Cu2MnGeS2Te2 (space group Fmm2) was studied in SevenNet-l3i5 (machine-learned potential), where its modulus of rigidity (Hill average) equals 15.95 GPa, its VRH-averaged elastic modulus E equals 44.15 GPa, its Poisson's ratio (Hill) equals 0.384, its longitudinal sound velocity vl (polycrystalline) equals 4.072 km s⁻¹, its speed of sound (shear waves, polycrystal) equals 1.769 km s⁻¹ and its elastic-constant Debye temperature TD equals 208.1 K.
ScMgIr2 (space group Fm-3m) was studied in r2SCAN meta-GGA, where its avg. Bader vol. (Sc) equals 9.2 Å3, its avg. Bader vol. (Mg) equals 4.9 Å3 and its avg. Bader vol. (Ir) equals 24.3 Å3.
glassy Y₀.₆₃Sc₀.₂₁Zr₀.₀₉Hf₀.₀₇O₁.₀₅N₀.₃₅ was studied in r2SCAN+rVV10 (remark: a learned potential made the glass), where its Cahill-Pohl minimum thermal conductivity at 300 K equals 0.94 W/mK, its high-temperature k_min from the Cahill model equals 1.1 W/mK, its P-wave velocity VP equals 5.57 km s⁻¹ and its shear wave speed equals 2.89 km s⁻¹.
The Sr 3d5/2 XPS peak of Sr₂Sn (space group Pnma) was studied in HSE06 hybrid DFT, where its binding energy with respect to the top of the valence band equals 132.59 eV.
Within r2SCAN+rVV10, glassy Si₀.₆₆Al₀.₃₄O₀.₈₂N₀.₆₇ (remark: a learned potential made the glass) is found to have a harmonic vibrational heat capacity per unit mass at 500 K of 0.977 J/g·K and a harmonic vibrational heat capacity per unit mass at 600 K of 1.04 J/g·K.
Within r2SCAN meta-GGA, SrCa₂Pd₆Pt₃ (space group R3̄m) is found to have a mean net atomic charge of Sr from Bader analysis of 1.43 e, a mean net atomic charge of Ca from Bader analysis of 1.40 e, a mean net atomic charge of Pd from Bader analysis of -0.39 e and a mean net atomic charge of Pt from Bader analysis of -0.63 e.
CB electrons in Ba₂SrCa₃Te₆ (space group C2/m) was studied in r2SCAN + SOC, where its Seebeck coefficient at 600 K and a carrier concentration of 1e+18 cm⁻³ equals -578 μV K⁻¹, its Seebeck coefficient at 600 K and a carrier concentration of 1e+19 cm⁻³ equals -380 μV K⁻¹, its Seebeck coefficient at 600 K and a carrier concentration of 1e+20 cm⁻³ equals -192 μV K⁻¹ and its Seebeck coefficient at 600 K and a carrier concentration of 1e+21 cm⁻³ equals -54 μV K⁻¹.
Within r2SCAN meta-GGA, KBiCu₂S₃ (space group P1̄) is found to have a ΔEf of -0.59 eV atom⁻¹.
Within WC, SrLa₄Mg (space group P4/mmm) (remark: without LO-TO splitting) is found to have a maximum zone-center phonon frequency (no LO-TO splitting) of 201 cm^-1.
La₂Nb₃Si₄ (space group P2₁/c) was studied in r2SCAN meta-GGA (remark: metallic, and in good metals electrons carry most of the heat), where its Pugh's ratio B/G equals 1.52, its longitudinal wave velocity equals 6.06 km s⁻¹, its transverse sound velocity equals 3.59 km s⁻¹, its average elastic wave velocity vm equals 3.98 km s⁻¹, its Debye temperature (ΘD) equals 439 K and its lower limit of lattice thermal conductivity equals 1.0 W/mK.
Within r2SCAN meta-GGA, 99Ru Mössbauer spectroscopy of Gd₃Ru (space group Pnma) is found to have a ruthenium isomer shift referenced to metallic ruthenium of 0.28 mm/s, an electric quadrupole interaction parameter eQV_zz for ruthenium of 0.46 mm/s, an EFG Vzz (Ru) of 5.90 ×10²¹ V/m² and an EFG asymmetry parameter η at the Ru site of 0.73.
Within r2SCAN meta-GGA, KHSi₂O₅ (space group Pnma) is found to have a ΔEf of -2.58 eV atom⁻¹.
Within r2SCAN meta-GGA, TbGa₃ (space group Pm3̄m) is found to have a CIELAB lightness L* of 87, an a* (CIELAB colour) of -2, a CIE b* of -1 and a chroma in the CIE L*a*b* colour space of 2.
The 119Sn Mössbauer spectrum of Zr5CoSn3 (space group P63/mcm) was studied in r2SCAN meta-GGA, where its δ(Sn) relative to CaSnO₃ or SnO₂ equals 1.71 mm/s, its quadrupole splitting ΔEQ of Sn equals 1.03 mm/s, its EFG Vzz (Sn) equals -11.4 ×10²¹ V/m² and its EFG asymmetry parameter η at the Sn site equals 0.77.
Within r2SCAN meta-GGA, KZn(CO₃)F (space group P6̄c2) (remark: signs depend on the cell's orientation) is found to have an electronic contribution to the electro-optic coefficient r22 of -0.59 pm/V.
VWAgPt (space group Pmmm) was studied in DFT (PBEsol), where its near-Fermi-level density of states (DOS, window half-width ≈ 0.2 eV) equals 1.006 states/eV per atom, its mean carrier speed at the Fermi energy equals 3.299 10⁵ m/s, its modulus of rigidity (Hill average) equals 95.20 GPa, its VRH-averaged elastic modulus E equals 252.7 GPa, its ħω_p (directional average) equals 5.185 eV and its orientation-averaged ρλ product equals 7.598 10⁻¹⁶ Ω m².
C4H8N2S2 (space group C2/c) (at 2 GPa) was studied in r2SCAN+D3(BJ), where its CBM effective mass equals 1.20 m₀.
AlB2-type BaGa₂ (space group P6/mmm) was studied in r2SCAN meta-GGA, where its CIELAB lightness L* equals 61, its a* (CIELAB colour) equals 5, its CIE b* equals -18 and its chroma in the CIE L*a*b* colour space equals 18.
Mg3CdTe4 (space group P-4m2) was studied in HSE06 hybrid DFT, where its calculated min. direct gap equals 2.77 eV, its calculated Eg (with SOC) equals 2.49 eV and its calculated direct gap Eg,dir with spin-orbit coupling included equals 2.49 eV. When Mg3CdTe4 (alloy, F-43m) is measured, the band gap is 2.8 eV (film).
Within r2SCAN meta-GGA, InSb₂O₄Br (space group P4/mmm) is found to have a calculated electronic band gap of 1.27 eV.
Nb₈Ru (space group I4/mmm) was studied in r2SCAN meta-GGA, where its ρ_calc equals 8.94 g/cm3, its energy relative to competing phases equals -3 meV per atom, its cohesive energy of the solid equals 6.52 eV atom⁻¹ and its total DOS at the Fermi energy equals 0.91 per eV per atom.
Within HSE06 hybrid DFT, Cs5AtBr4 (space group Immm) is found to have a calculated min. direct gap of 4.56 eV, a calculated Eg (with SOC) of 3.78 eV and a calculated direct gap Eg,dir with spin-orbit coupling included of 3.78 eV.
Within r2SCAN meta-GGA, Ta₅CrFe₄ (space group P4/mmm) is found to have a N(EF) of 0.58 per eV per atom.
Rb2Au3Sn2 (space group P21/c) was studied in r2SCAN meta-GGA, where its ΔEf equals -0.33 eV atom⁻¹.
Within r2SCAN meta-GGA, Y₂Pd₃CuGa₄ (space group P4̄m2) is found to have a R at λ = 450 nm of 45 %, a R at λ = 550 nm of 61 %, a R at λ = 633 nm of 72 % and a R at λ = 650 nm of 73 %.
N_Se in trigonal elemental selenium (space group P3₁21) was studied in r2SCAN+rVV10 with HSE06 band edges, where its number of unpaired electrons per defect of charge +1 equals 0.00, its number of unpaired electrons per defect of charge 0 equals 1 and its number of unpaired electrons per defect of charge -1 equals 0.00.
Within r2SCAN meta-GGA, Li₄Mg₂PbSn (space group P4̄m2) is found to have a calculated electronic band gap of 0.00 eV.
Within r2SCAN meta-GGA, YNi₂Si (space group P6₃/mmc) is found to have an imaginary dielectric function ε2 (interband only) at 0.5 eV of 66, an imaginary dielectric function ε2 (interband only) at 0.75 eV of 25, an imaginary dielectric function ε2 (interband only) at 1 eV of 12, an imaginary dielectric function ε2 (interband only) at 1.25 eV of 7.9, an imaginary dielectric function ε2 (interband only) at 1.5 eV of 10 and an imaginary dielectric function ε2 (interband only) at 2 eV of 14.
Within r2SCAN meta-GGA, EuSeO3 (space group Pnma) is found to have an absolute difference between majority- and minority-spin VBM energies of 4.03 eV and an energy of the other spin channel's band edge above the conduction band minimum of 0.07 eV.
Within r2SCAN+U and HSE06, Sr₂CrTaO₆ (space group I4/m) is found to have an ε∞ of 4.43, a lattice contribution to the permittivity ε_latt of 17.0, a n of 2.11, a birefringence δ of 0.010, an optical reflectivity at photon energies below Eg of 0.127 and an electronic polarizability volume of 15.6 Å³ per formula unit.
MnFeI4 (space group P-42c) was studied in r2SCAN+U+rVV10, where its absolute difference between majority- and minority-spin VBM energies equals 0.40 eV and its energy of the other spin channel's band edge above the conduction band minimum equals 0.68 eV.
La₂Al₃Ge₄ (space group Cmce) was studied in r2SCAN meta-GGA, where its partial DOS of La 5d states at EF per eV and La atom equals 0.46, its partial DOS of La 4f states at EF per eV and La atom equals 0.10, its partial DOS of Al 3p states at EF per eV and Al atom equals 0.13, its partial DOS of Ge 4s states at EF per eV and Ge atom equals 0.037 and its partial DOS of Ge 4p states at EF per eV and Ge atom equals 0.16.